DFT results

crystal  symmetry  system  theory  calculated energy gap [eV]  measured
Al7P2As3Sb2  R3m  -  HSE  0.94  -
Mg2SnSiN4  I-42m  at 4.5 GPa  HSE  2.92  -
VO2(R)  -  +1.5% shear deformation between [001] and [100]  BEEF-vdW  0.00  unstrained VO2 (monoclinic M): band gap 0.7 eV (approximate, insulating low-temperature phase)
PbCoPuO6  P-31c  -  HSE  2.31  -
SO2  P212121  at 2 GPa  vdW-DF-C09  1.90  -
SrLaAgSeTe2  Cmcm  -  r²SCAN  1.41  -
CuNbO3  P21/c  -  evGW@r2SCAN  1.58  CuNbO3 (C2/m): band gap 2.0 eV
Ca4Mg2BiAsSb2  Pm  -  HSE12s  1.01  -
(PH4)Cl·3HF  P1  -  HSE  7.06  -
SrAg7F12  Cm  -  HSE  0.00  -
ZnInCl3  P1  -  HSE  3.98  -
KAgSrCl4  P21/m  -  HSE  4.68  -
FeSnSbO6  P-31c  -  r2SCAN+U  2.42  -
BaCe3S6  P21/m  -  r2SCAN+rVV10  0.00  -
Li3Ni3O3F5  Cm  -  HSE  1.74  -
Ca2ZrTiO6  P4/mmm  -  PBEsol+U  2.03  -
CaBrCl  P21/m  -  r2SCAN+rVV10  5.10  -
Cs2MgTiTe4  I-42m  -  DD-r2SCANH  2.78  -
NpNi2Si2  I4/mmm  -  LDA  0.00  -
CoB  Pnma  -  LDA  0.00  band gap 0 eV (a metal, no gap)
Ba0.476Pb0.524TiO3  P4mm  random-alloy phase  HSE  3.35  -
ordered Sn0.25Ge0.75Te  Pmmm  -  WC  0.00  -
FeCu7  I4/mmm  same cell size and shape as FePd7  HSEsol  0.00  -
Li2S (11-20) surface  P63/mmc  film 3.9 angstroms in thickness  GGA-PBEsol  2.93  -